Computed values

r²SCAN gives Co5 Y1 Zr4 [P4/mmm, tetragonal] an electric field gradient (EFG) Vzz at yttrium nuclei of -5.71 ×10²¹ V/m² and an EFG asymmetry parameter η at the Y site of 0.00.
r2SCAN+U predicts that Mg1 O8 P2 Sr1 V1 [P1̄, triclinic] has an elastic constant C45 of 1.2 GPa, an elastic constant C46 of -2.0 GPa and an elastic constant C56 of 7.7 GPa.
r²SCAN predicts that Ba2 Cu1 I1 O6 [I4/mmm, tetragonal] has a V/N of 13.9 Å³ per atom.
PBE0 gives In3 Pd2 [P3̄m1, trigonal] a V/N of 20.0 Å³ per atom.
r²SCAN gives Cd1 Hg4 Li2 Mg1 [R3̄m, rhombohedral] an EFG asymmetry parameter η at the Cd site of 0.00.
r2SCAN+rVV10 shifted to the HSE06 gap predicts that Cl6 Pd1 Rb1 Sc1 [P312, trigonal] has a direct absorption edge (α = 1 μm⁻¹) of 3.52 eV, a calculated absorption threshold measured from the band-gap energy of 0.88 eV, a direct absorption edge (α = 10 μm⁻¹) of 3.64 eV, a direct-transition absorption coefficient α(589 nm) of 0.00 per μm and an ideal solar cell efficiency η (thickness L = 0.5 μm, direct absorption) of 0.8 %.
r2SCAN + SOC predicts that Ba3 Ga2 N4 [C2/c, monoclinic] has a r2SCAN band gap with spin-orbit coupling of 1.83 eV.
r²SCAN gives As2 Hf1 Te2 Zr1 [Imm2, orthorhombic] an interband imaginary permittivity ε″ at 0.5 eV of 24, an interband imaginary permittivity ε″ at 0.75 eV of 21, an interband imaginary permittivity ε″ at 1 eV of 17, an interband imaginary permittivity ε″ at 1.25 eV of 21, an interband imaginary permittivity ε″ at 1.5 eV of 17 and an interband imaginary permittivity ε″ at 2 eV of 12.
r2SCAN+rVV10 predicts that Br1 F2 Tl3 [P2₁/m, monoclinic] has an elastic constant C46 of 0.2 GPa.
r2SCAN+SOC gives Ag7 Cd1 [Fmmm, orthorhombic] a DOS near EF (about ±0.2 eV) of 0.260 states/eV per atom.
r²SCAN gives a Fe4 Si2 Y1(211) slab [Pnnm, orthorhombic] a surface formation energy of 1.98 J m-2.
r²SCAN predicts that a Cu1 S2 Se3 Y6(010) slab [C2/m, monoclinic] (11.9 Å thin film) has a vacuum work function of 2.59 eV.
r²SCAN predicts that In3AsS2 [Immm] has a lowest optical-branch frequency at the BZ center (negative for an imaginary mode) of 51.36 cm^-1.
HSE06 gives the Hᵢ–Ta_Zr center in m-zirconium(IV) oxide an association energy (positive = bound) for Fermi level at the host's own trapped hole's level of -0.11 eV, an association energy (positive = bound) for Fermi energy at mid-gap of -0.11 eV, an association energy (positive = bound) for Fermi energy at the conduction band edge of 0.13 eV and an association energy (positive = bound) for neutral defects of 2.04 eV.
SevenNet-0 (machine-learned potential) gives the neutral point defect P_As (site 2 of 7) in As7 In8 P1 [Pm, monoclinic] (32-atom supercell, elemental reference states) a ΔEf of 0.03 eV.
r2SCAN + SOC predicts that p-type transport in Se1 Te2 [P6₃mc, hexagonal] (remark: The undoped crystal's own electrons and holes change the coefficient by 10 μV/K or more up to 10¹⁹ per cm³ at 600 K and up to 10²⁰ at 900 K, and the second set's often at heavier doping and lower temperature too. Those values, of which some even have their sign reversed, hang on the gap, and on giving electrons and holes the same relaxation time. r2SCAN usually makes a gap too narrow. HSE06 gives these bands a gap of 0.41 eV) has a thermoelectric power at 300 K and a carrier density of 1e+18 cm⁻³ of 593 μV K⁻¹, a thermoelectric power at 300 K and a carrier density of 1e+19 cm⁻³ of 402 μV K⁻¹, a thermoelectric power at 300 K and a carrier density of 1e+20 cm⁻³ of 228 μV K⁻¹ and a thermoelectric power at 300 K and a carrier density of 1e+21 cm⁻³ of 85 μV K⁻¹.
r²SCAN predicts that Ga4 Ti3 Zr2 [P2₁/c, monoclinic] has a 4d-projected electron count per Zr site in the occupied bands of 3.0, a Zr 4d-band center vs. EF (occupied states) of -1.61 eV, a 3d-projected electron count per Ti site in the occupied bands of 2.8, a Ti 3d-band center vs. EF (occupied states) of -1.27 eV, a 4s-projected electron count per Ga site in the occupied bands of 1.1 and a Ga 4s-band center vs. EF (occupied states) of -6.57 eV.
r²SCAN predicts that La2Te4SO14 [P-1] has a nearest-neighbour S–O distance of 1.47 Å, a nearest-neighbour Te–O distance of 1.84 Å and a nearest-neighbour La–O distance of 2.30 Å.
r²SCAN gives Cr1 Cu4 Ni15 [P4/mmm, tetragonal] an average Bader charge of Cr of 0.87 e, an average Bader charge of Ni of -0.07 e and an average Bader charge of Cu of 0.04 e.
r²SCAN predicts that O3 Ru1 Y1 [Pnma, orthorhombic] has a 4d-projected electron count per Y site in the occupied bands of 1.2, an occupied Y 4d band centre relative to the VBM of -5.13 eV, a 4d-projected electron count per Ru site in the occupied bands of 6.3, an occupied Ru 4d band centre relative to the VBM of -2.76 eV, a 2p-projected electron count per O site in the occupied bands of 4.9 and an occupied O 2p band centre relative to the VBM of -4.83 eV.
r²SCAN predicts that tetragonal lanthanum iron oxyarsenide has a phonon cutoff frequency of 536 cm^-1, a highest LO phonon frequency at Γ of 528 cm^-1, an average phonon frequency of 211 cm^-1, a Debye characteristic temperature from the first moment of the phonon spectrum of 406 K, a largest phonon DOS gap of 0 cm^-1 and a ZPE of 39.3 meV atom⁻¹. As measured, it has a Debye temperature of 320 K (in the orthorhombic, antiferromagnetic phase, from the low-temperature heat capacity, on single crystals).
r²SCAN gives Zr2B2N [P-6m2] an electrical resistivity at 300 K of 26.4 uOhm cm.
r²SCAN predicts that Co3Ni [P63/mmc] has an elastic constant C11 of 391 GPa, an elastic constant C12 of 172 GPa, an elastic constant C13 of 120 GPa, an elastic constant C33 of 446 GPa and an elastic constant C44 of 99.9 GPa.
SCAN+rVV10 gives a neutral Sn interstitial in Ti6GaSn2 [P31m] (27-atom cell) a DOS near EF (about ±0.4 eV) of 0.874 states/eV per atom.